At the r²SCAN level, SrCa2WO6 (R3, rhombohedral) shows a highest longitudinal piezoelectric constant e of 0.86 C/m², a maximum d_33 over all directions of 6.9 pC/N, a highest piezoelectric d constant for shear deformation of 12.5 pC/N, an abs(d_h) of 5.3 pC/N, a highest longitudinal piezoelectric coefficient g of 50.5 mV m/N and a maximum k_t² of 3.2 %.

At the an estimate of Ce³⁺'s light (r²SCAN+U ΔSCF and a learned potential's force constants, scaled to measurement) level, Sr2(PO4)I (P21/c, monoclinic) shows an estimated Ce³⁺ 5d–4f photoluminescence (PL) energy of 3.65 eV.

At the r²SCAN level, K3Na4Si3(BF4)F18 (Imm2, orthorhombic) shows a calculated electronic band gap of 8.23 eV.

According to r²SCAN+rVV10, NiCoTe4 (C2/m, monoclinic) has a ρλ product along the least favorable axis of 36.1 ×10⁻¹⁶ Ω m².

At the r²SCAN + spin-orbit coupling level, p-type carriers in CdC2O2N2H6I2 (P-1, triclinic) shows a thermopower at 600 K for a doping level of 1e+18 cm⁻³ of 684 μV K⁻¹, a thermopower at 600 K for a doping level of 1e+19 cm⁻³ of 486 μV K⁻¹, a thermopower at 600 K for a doping level of 1e+20 cm⁻³ of 286 μV K⁻¹ and a thermopower at 600 K for a doping level of 1e+21 cm⁻³ of 74 μV K⁻¹.

At the HSE12 level, Sc3GeN (Pm-3m) (at 3 GPa) shows a density of electronic states g(E) within roughly 0.2 eV on either side of the Fermi level of 0.413 states/eV per atom.

At the GGA-PBEsol level, CuHg2AlSe4 (I-42m, tetragonal) shows an average volume per atom of 24.8 Å^3/atom.

According to r²SCAN, Sr12MgAg6 (Im-3, cubic) has a bulk modulus K of 19 GPa.

At the r²SCAN+U level, Ca2Ni3O8 (C2/m, monoclinic) shows a c_v at 298 K of 0.600 J/g·K.

According to r²SCAN, ScAu5 (Cmmm, orthorhombic) has an ω_p of 5.52 eV, a v_F,rms of 7.69 ×10⁵ m/s, an electrical resistivity times electron MFP of 13.0 ×10⁻¹⁶ Ω m², a plasma frequency along the direction where it is lowest of 4.65 eV, a Drude plasma energy (maximum over directions) of 6.06 eV and a product of bulk resistivity and mean free path (ρ_0λ) along the optimal axis of 10.8 ×10⁻¹⁶ Ω m².

According to r²SCAN+rVV10, C8H10ClN3O2 (P-1, triclinic) has a main component V_zz of the EFG tensor at Cl of -1.62 ×10²¹ V/m², a η_Q(Cl) of 0.04, a Cl quadrupolar coupling magnitude of 3.19 MHz and a frequency of the uppermost Cl NQR line of 1.60 MHz.

According to r²SCAN, β-VO(PO4) (Pnma, orthorhombic) has a number of electrons in occupied 3d states per V atom of 2.9, an occupied V 3d band center relative to the valence band maximum of -3.84 eV, a number of electrons in occupied 3p states per P atom of 1.0, an occupied P 3p band center relative to the valence band maximum of -5.35 eV, a number of electrons in occupied 2p states per O atom of 4.8 and an occupied O 2p band center relative to the valence band maximum of -2.99 eV.

At the r²SCAN+D3(BJ) level, ScInS3 (P21/m, monoclinic) (+1.5% [010] uniaxial strain) shows an average volume per atom of 24.7 Å^3/atom.

According to r²SCAN, against HSE06's band edges, a Nb_Sn center in Sn3GeO8 (Immm, orthorhombic) has a donor energy level below the bottom of the conduction band of 0.58 eV and a depth ΔE of the deepest defect level from the closer of E_c and E_v of 0.58 eV.

According to r²SCAN, Hg3Zn3SeTe5 (P3m1) has a lowest zone-center optical phonon frequency (negative if imaginary) of 15.72 cm^-1.

According to r²SCAN, La8Ge5Se (I-4, tetragonal) has a main component V_zz of the EFG tensor at Se of 5.23 ×10²¹ V/m² and a η_Q(Se) of 0.00.